{"formula": "Ta4W5", "sg": "P-3m1", "xc": "WC", "D(E) averaged from about 0.2 eV below to about 0.2 eV above EF [states/eV per atom]": 0.618}
{"formula": "FeAlSi2", "sg": "Cmcm, No. 63", "xc": "DFT-r2SCAN", "D(E) averaged from about 0.2 eV below to about 0.2 eV above EF [states/eV per atom]": 0.339}
{"formula": "PbZn4S3Se2", "sg": "I4mm, No. 107", "xc": "DFT-r2SCAN", "D(E) averaged from about 0.2 eV below to about 0.2 eV above EF [states/eV per atom]": 0.084}
{"formula": "AlB2-type CrB2", "case": "shear strain of +2.25% between the [1-100] and [11-20] directions", "xc": "MS-B86bl", "D(E) averaged from about 0.2 eV below to about 0.2 eV above EF [states/eV per atom]": 0.439, "mean Fermi speed [10⁵ m/s]": 3.304, "near-EF spin polarization [%]": 59.72, "maximum spin magnetic moment on a single atom [Bohr magnetons]": 1.989, "strain energy [meV atom⁻¹]": 2.828, "shear stress [GPa]": 4.970, "experimental value": "unstrained CrB2 (hexagonal C32 (AlB2-type), P6/mmm): ordered moment = 0.5 μB (single crystal, for Cr, neutron scattering)"}
{"formula": "GaB3N3As", "sg": "P3m1, No. 156", "xc": "DFT-PBEsol", "D(E) averaged from about 0.2 eV below to about 0.2 eV above EF [states/eV per atom]": 0.103, "VRH shear modulus G [GPa]": 113.7, "aggregate Young's modulus Y (VRH) [GPa]": 290.1, "C11 [GPa]": 331.8, "C12 [GPa]": 168.0, "C13 [GPa]": 95.83}
{"formula": "Ti3Fe4Ga", "sg": "P4/mmm", "xc": "mBEEF", "D(E) averaged from about 0.2 eV below to about 0.2 eV above EF [states/eV per atom]": 0.362}
{"formula": "Cu2In3Bi", "sg": "Fmm2", "xc": "DFT-PBEsol", "D(E) averaged from about 0.2 eV below to about 0.2 eV above EF [states/eV per atom]": 0.394}
{"formula": "Ba4Rh2AuZn", "sg": "P-6m2, No. 187", "xc": "DFT-PBEsol", "D(E) averaged from about 0.2 eV below to about 0.2 eV above EF [states/eV per atom]": 0.818}
{"formula": "ordered Ni2In0.5Ga2.5", "sg": "Cm, No. 8", "xc": "SOGGA", "D(E) averaged from about 0.2 eV below to about 0.2 eV above EF [states/eV per atom]": 0.283}
{"formula": "AgNi2Ga", "sg": "P4/mmm", "case": "on the lattice of PdNi2Ga", "xc": "WC", "D(E) averaged from about 0.2 eV below to about 0.2 eV above EF [states/eV per atom]": 0.362, "mean Fermi speed [10⁵ m/s]": 3.097, "maximum spin magnetic moment on a single atom [Bohr magnetons]": 0.000}
{"formula": "WPt2Ni2", "sg": "C2/m", "xc": "DFT-PBEsol", "D(E) averaged from about 0.2 eV below to about 0.2 eV above EF [states/eV per atom]": 0.771}
{"formula": "V2CrMo", "sg": "P4/mmm", "case": "on the lattice of V2CrMn", "xc": "DFT (LDA)", "D(E) averaged from about 0.2 eV below to about 0.2 eV above EF [states/eV per atom]": 0.610, "mean Fermi speed [10⁵ m/s]": 6.824, "maximum spin magnetic moment on a single atom [Bohr magnetons]": 0.000}
{"formula": "MnNi2", "sg": "I41/amd", "case": "(001) surface, 21.5 Å film", "xc": "DFT-PBEsol", "D(E) averaged from about 0.2 eV below to about 0.2 eV above EF [states/eV per atom]": 0.955, "near-EF spin polarization [%]": 34.42, "maximum spin magnetic moment on a single atom [Bohr magnetons]": 3.668}
{"formula": "ScMnPt2(100) slab", "sg": "I4/mmm, No. 139", "case": "film 4.1 angstroms in thickness", "xc": "DFT-HSE06", "D(E) averaged from about 0.2 eV below to about 0.2 eV above EF [states/eV per atom]": 0.400, "near-EF spin polarization [%]": -12.28, "maximum spin magnetic moment on a single atom [Bohr magnetons]": 4.590}
{"formula": "Y2Pd2In", "sg": "P4/mbm, No. 127", "case": "constrained to the Np2Pd2In lattice", "xc": "DFT-PBEsol", "D(E) averaged from about 0.2 eV below to about 0.2 eV above EF [states/eV per atom]": 0.645}
{"formula": "MnTaMoIr", "sg": "F-43m", "xc": "DFT (LDA)", "D(E) averaged from about 0.2 eV below to about 0.2 eV above EF [states/eV per atom]": 0.891, "mean Fermi speed [10⁵ m/s]": 2.646, "near-EF spin polarization [%]": 63.01, "maximum spin magnetic moment on a single atom [Bohr magnetons]": 2.898}
{"formula": "Ru3Si", "sg": "P4/mmm, No. 123", "xc": "DFT (LDA)", "D(E) averaged from about 0.2 eV below to about 0.2 eV above EF [states/eV per atom]": 0.628, "mean Fermi speed [10⁵ m/s]": 4.728}
{"formula": "V2IrNi2Si4", "sg": "P3m1, No. 156", "xc": "DFT-PBEsol", "D(E) averaged from about 0.2 eV below to about 0.2 eV above EF [states/eV per atom]": 0.541, "near-EF spin polarization [%]": 36.08, "maximum spin magnetic moment on a single atom [Bohr magnetons]": 0.622, "MAE (positive for easy axis) [meV atom⁻¹]": -0.027, "magnetocrystalline anisotropy constant K (K > 0 for an easy axis) [MJ/m³]": -0.303, "orbital contribution to the magnetic moment of the most magnetic element [Bohr magnetons]": -0.011}
{"formula": "cubic Laves phase TaCo2", "xc": "DFT-PBEsol", "D(E) averaged from about 0.2 eV below to about 0.2 eV above EF [states/eV per atom]": 1.411, "near-EF spin polarization [%]": -16.46, "VRH shear modulus G [GPa]": 137.8, "aggregate Young's modulus Y (VRH) [GPa]": 353.5, "C11 [GPa]": 425.2, "C12 [GPa]": 194.3}
{"formula": "RhIr2", "sg": "I4/mmm, No. 139", "xc": "DFT-PBEsol", "D(E) averaged from about 0.2 eV below to about 0.2 eV above EF [states/eV per atom]": 0.990, "mean Fermi speed [10⁵ m/s]": 6.164, "direction-averaged ωp [eV]": 9.432, "intraband plasma frequency ωp (E ∥ ab) [eV]": 9.707, "bare c-axis plasma frequency ωp,c [eV]": 8.858, "mean ρ0 × λ over crystal directions [10⁻¹⁶ Ω m²]": 4.127}
{"formula": "HfV3Al2C2", "sg": "P3m1", "case": "on the lattice of HfV3In2C2", "xc": "DFT-PBEsol", "D(E) averaged from about 0.2 eV below to about 0.2 eV above EF [states/eV per atom]": 0.606}
{"formula": "rock-salt InP", "case": "ε_biax = +1% in the (110) plane, all other strains zero", "xc": "TASK", "D(E) averaged from about 0.2 eV below to about 0.2 eV above EF [states/eV per atom]": 0.472, "mean Fermi speed [10⁵ m/s]": 6.687}
{"formula": "In2Sb2S3Te3", "sg": "R-3m", "xc": "r2SCAN+D3(BJ)", "remark": "doubtful", "D(E) averaged from about 0.2 eV below to about 0.2 eV above EF [states/eV per atom]": 0.221}
{"formula": "Ta7Ni", "sg": "Im-3m, No. 229", "case": "+2.25% biaxial strain parallel to (110)", "xc": "DFT (LDA)", "D(E) averaged from about 0.2 eV below to about 0.2 eV above EF [states/eV per atom]": 1.029}